## c-BP, +1.5% shear strain between [110] and [001]
AM05 results
strain energy per atom: 1.512 meV atom⁻¹
σ_shear: 2.739 GPa

## CaAl4S7 (space group Pmn2_1, #31), V_Al, site 4b at 0.25 0.84 0.73, in the growth that favours it most
r2SCAN with HSE06 band edges results
formation energy at the VBM for charge state -3: 9.21 eV

## Ba4Au3In (space group Pmm2, #25)
r2SCAN results
average net Bader charge per Ba atom: 1.17 e
average net Bader charge per Au atom: -1.27 e
average net Bader charge per In atom: -0.86 e

## LaTaO4 (space group P4/nbm, #125), (100) surface plane
r2SCAN results
surface ionisation energy: 7.1 eV

## UNi2As2 (space group P4/nmm, #129)
HSE06 results
theoretical bandgap: 0.0 eV

## Th7Rh3 (space group P6_3mc, #186)
r2SCAN results
atomic volume: 27 Å³/atom
lab value: volume = 27.40 Å³/atom (diffraction)

## ordered K2.5Na0.5P (space group P6_3/mmc, #194)
r2SCAN+rVV10 shifted to the HSE06 gap results
real part of the refractive index at 589 nm with the electric field perpendicular to c: 2.15
index of refraction along c at a wavelength of 589 nm: 3.47

## α-quartz GeO2, N_O–Si_Ge pair
r2SCAN results
ε(1+/0) − Ev: 0.76 eV
ε(0/1−) − Ev: 2.75 eV

## Rb3K2AtO6 (space group C2/m, #12)
r2SCAN results
K-site Vzz: 4.66 ×10²¹ V/m²
(Vxx − Vyy)/Vzz at the K site: 0.08
modulus of the potassium nuclear quadrupole coupling e²Qq/h: 6.79 MHz
highest K NQR frequency: 3.40 MHz
At-site Vzz: -1.14 ×10²¹ V/m²
(Vxx − Vyy)/Vzz at the At site: 0.61

## Ti4CuAg5 (space group Amm2)
PBEsol results
theoretical bandgap: 0.0 eV

## V2ZnN (space group P6_3/mmc, #194)
r2SCAN results
average DOS within approximately ±0.2 eV of the Fermi level: 0.658 states/eV per atom

## Co7Al (space group Fm-3m), +1.5% uniaxial strain along [001], other dimensions held
LDA results
net magnetic moment μ: 1.2 Bohr magnetons per atom

## AlTaO4 (space group Pbcn, #60), free carriers (electrons)
r2SCAN+SOC results
thermopower S with 1e+18 carriers/cm³ at 600 K: -696 uV/K
thermopower S with 1e+19 carriers/cm³ at 600 K: -498 uV/K
thermopower S with 1e+20 carriers/cm³ at 600 K: -301 uV/K
thermopower S with 1e+21 carriers/cm³ at 600 K: -115 uV/K

## MgRh2Ga (space group Fm-3m, #225)
PBEsol results
resistivity ρ at 300 K: 4 μΩ cm

## C6H5Br3Se (space group C2/c)
r2SCAN+rVV10 results
ΔEf: 0.0 eV atom⁻¹

## SbPoCl (space group P3m1, #156)
r2SCAN+rVV10 results
hole effective mass mh* in the (001) plane: 0.36 m₀
hole effective mass along c: 0.24 m₀

## ordered Sr0.5Ca0.5N (space group C2/m, #12)
r2SCAN results
atomic volume: 20 Å³/atom

## Ba2Pt3AuIn4 (space group P-4m2, #115)
r2SCAN results
closest Pt–In contact distance: 2.68 Å
closest Au–In contact distance: 2.76 Å
closest Ba–Pt contact distance: 3.49 Å

## KSr2Cd2Sb3 (space group Pnma, #62)
r2SCAN+rVV10 results
hole effective mass along b: 0.27 m₀
a-axis hole mass mh,a: 0.60 m₀
hole effective mass along c: 0.90 m₀

## PbSc2RuO6 (space group R3, #146), -1% biaxial strain in the (0001) plane
LDA results
average DOS within approximately ±0.2 eV of the Fermi level: 0.512 states/eV per atom
DOS spin polarization near EF: -87.21 %
largest on-site spin moment: 1.367 μB

## C (space group Fd-3m)
PBE0 results
elastic stiffness constant C33: 1139 GPa
elastic stiffness constant C44: 610 GPa
elastic stiffness constant C66: 610 GPa
lab value: C44 = 576.6 GPa (diamond, single crystal, natural isotopic composition (13C fraction 0.01105), Brillouin scattering)

## Rb2CuAuC4 (space group Pmmm, #47)
WC results
hole eff. mass (directional harmonic avg.): 0.950 m₀
highest zone-center phonon frequency of the computed cell: 2006 1/cm
energy of mixing ΔE_mix (reference states: RbCuC2 and RbAuC2, both in space group P42/mmc): -0.213 meV atom⁻¹

## LiSeH (space group Ama2, #40)
r2SCAN results
convex hull distance ΔE_hull: 0.0 meV atom⁻¹
cohesion energy: 2.89 eV atom⁻¹
crystallographic density Dx: 2.62 g/cm³

## NaBa4B10O18ClF2 (space group P21/c)
r2SCAN results
modulus of elasticity in shear: 35.4 GPa
Young modulus: 92.4 GPa
Poisson's coefficient ν: 0.30
crystallographic density Dx: 3.91 g/cm³
bulk modulus: 77.8 GPa
A^U: 2.4